DFT results

SrP3 [C2/m] by DFT (r2SCAN) → P–P nearest-neighbor distance 2.19 Å, NN Sr–P separation 3.04 Å
Ti2FeP [P2_1/m] by DFT (r2SCAN) → average Bader charge of Ti 1.33 e, average Bader charge of Fe -1.05 e, average Bader charge of P -1.61 e
Ra2PtPuO6 [Fm-3m] by r2SCAN+U → mean atoms-in-molecules (AIM) basin volume for Ra 24.9 Å3, mean atoms-in-molecules (AIM) basin volume for Pt 12.4 Å3, mean atoms-in-molecules (AIM) basin volume for Pu 15.2 Å3, mean atoms-in-molecules (AIM) basin volume for O 12.7 Å3
Sr2AlGeP [P2_1/m], O replacing P, in the growth limit that most favours this defect by r2SCAN+rVV10 with HSE06 band edges → defect formation energy at mid-gap 0.46 eV
a-Zn0.54Ga0.46O1.23 by r2SCAN+rVV10 (remark: a learned potential made the glass) → average Born dynamical charge of gallium 2.86 e, average Born dynamical charge of oxygen -1.98 e, average Born dynamical charge of zinc 2.08 e
Ca3As4 [Fdd2], (130) surface plane, terminated by Ca (out of 3 Ca) over a half layer of As and 2 As, from the bulk band edges by r2SCAN+rVV10 → surface electron affinity (EA) 3.00 eV
Na3(HSO4)(SO4) [P21/c] by DFT (r2SCAN) → C46 0.6 GPa
C12H8MnN2Se3Sn [P-1] by r2SCAN+rVV10 → largest magnetic moment from the spin density integrated over an atomic sphere 4.10 μB
Tl2Dy2NpS6 [C2/m] by r2SCAN+rVV10 shifted to the HSE06 gap → RI at 589 nm (8° from the c axis) 2.54, principal refractive index at 589 nm (axis close to the bc-plane normal) 2.59, nb(589 nm) 2.64
Ir4Ga8B [I4_1/acd] by DFT (r2SCAN) → imaginary part of the dielectric constant due to interband transitions at 3 eV 18, imaginary part of the dielectric constant due to interband transitions at 5 eV 12
MgNbIrCu [F-43m] by DFT (r2SCAN) → net magnetization 0.04 μB/atom
Pt9ZnGa2 [P4/mmm] by DFT (r2SCAN) → mean imaginary part of the interband dielectric function from 800 to 2500 nm 27
C9H16O4 [C2/c] by r2SCAN+rVV10 → effective mass of holes at 19° to the a-axis 2.2 m₀, b-axis hole mass mh,b 4.6 m₀
SrZn2P2 [P-3m1], (10-11) surface plane by r2SCAN+rVV10 → surface energy γ 0.63 J/m²
Zr3N2 [R-3m], uniaxial strain ∥ [1-100]: -2.4% by rev-vdW-DF2 → density of electronic states g(E) within roughly 0.2 eV on either side of the Fermi level 0.477 states/eV per atom
Ca3Rh4Sn2 [C2/m] by DFT (r2SCAN) → real part of the dielectric constant at a wavelength of 633 nm -2.9, imaginary dielectric function ε2(633 nm) 14
Cs2CeS2Cl2 [I4/mmm] by r2SCAN+rVV10 → n-type DOS effective mass 45 m₀, NC (300 K) 7.6e+21 cm⁻³, spacing of the two lowest CBs 0.03 eV, hole effective mass mh* 0.71 m₀, mdh* 1.7 m₀, effective density of states for holes at T = 300 K 5.6e+19 cm⁻³
CoPt3Ni2 [C2/m], neutral Ni vacancy (site 3 of 3), 36-atom cell, from the pure elements by DFT (r2SCAN) → E_form 1.05 eV
anti-Ruddlesden-Popper Sr4Sb2O [I4/mmm], interstitial H by the study of a defect in HSE06 (with r2SCAN's lattice and size correction) → depth of the defect donor level from the conduction band edge (HSE06 hybrid functional) 0.94 eV, EA − E_VBM of the defect (HSE06) 0.63 eV, HSE06 depth of the defect's deepest level from the nearer band edge 0.63 eV, HSE06 formation energy of H_i⁺ at the VBM (H2 gas reference) 0.81 eV
BaSrZn2 [P4/mmm] by DFT (r2SCAN) → ρλ product along the least favorable axis 16.5 ×10⁻¹⁶ Ω m²
Zn2Al7 [P-31m], (10-10) surface plane, slab thickness = 4.2 Å by DFT (r2SCAN) → theoretical bandgap energy 0.00 eV
tellurite (TeO2), Sb replacing Te by r2SCAN+rVV10 with HSE06 band edges → unpaired electron number in the q = +1 state 0.00, unpaired electron number in the q = 0 state 1, unpaired electron number in the q = -1 state 0.00
NaPbBiBr6 [P-31c] by r2SCAN+rVV10 → theoretical direct band gap with SOC 2.27 eV
GeO2 [C2/m] by rigid-ion Morse (force field) → atomic volume 24.0 A^3/atom; vs expt.: GeO2 (P42/mnm): volume = 9.26 Å³/atom (diffraction)